Calculated properties

[PBEsol+DMFT] Co6TiSi4 [P-6m2], at 8 GPa: Sommerfeld coefficient γ = 21.92 mJ/(mol K²)
[PBEsol+DMFT] FeS [P-6m2], at 12 GPa (remark: not the ground state): Sommerfeld coefficient γ = 19.750 mJ/(mol K²); vs experiment: FeS (P4/nmm): Sommerfeld coefficient 5.1 mJ/(mol K²) (at a low temperature, from the heat capacity, on a single crystal)
[PBEsol+DMFT] Ni₅SiSe₂ [I4/mmm]: Sommerfeld coefficient γ = 11.112 mJ/(mol K²)
[PBEsol+DMFT] Ba₂SrMnO₆ [Fm-3m]: Sommerfeld coefficient γ = 45.76 mJ/(mol K²)
[PBEsol+DMFT] NbIrIn [P-62m]: Sommerfeld coefficient γ = 3.660 mJ/(mol K²)
[PBEsol+DMFT] NbTeS₄ [C2/m]: Sommerfeld coefficient γ = 11.364 mJ/(mol K²)
[PBEsol+DMFT] PtNi5 [P4/mmm]: Sommerfeld coefficient γ = 101.40 mJ/(mol K²)
[PBEsol+DMFT] Sc₃Ru₂Pt [P4/mmm]: Sommerfeld coefficient γ = 5.358 mJ/(mol K²)
[PBEsol+DMFT] Co₃Ni [Pm-3m]: Sommerfeld coefficient γ = 81.20 mJ/(mol K²)
[PBEsol+DMFT] Ni₂As(111) [Fm-3m], 6.2 Å thick: Sommerfeld coefficient γ = 4.344 mJ/(mol K²)
[PBEsol+DMFT] FeSn2 [I4/mcm] (remark: not the ground state): Sommerfeld coefficient γ = 57.93 mJ/(mol K²)
[PBEsol+DMFT] Ti₃CoS₆ [R-3]: Sommerfeld coefficient γ = 22.14 mJ/(mol K²); vs experiment: Co0.3333TiS2 (alloy): Sommerfeld coefficient 30 mJ/(mol K²)
[PBEsol+DMFT] Ti6MgS2 [P-62m]: Sommerfeld coefficient γ = 7.974 mJ/(mol K²)
[PBEsol+DMFT] Hf₃Pd₂Ni₂P₄ [Pm]: Sommerfeld coefficient γ = 3.44 mJ/(mol K²)
[PBEsol+DMFT] IrRhCo2 [I-4m2]: Sommerfeld coefficient γ = 28.372 mJ/(mol K²)
[PBEsol+DMFT] β-Co(111), 6.0 Å thick: Sommerfeld coefficient γ = 15.93 mJ/(mol K²)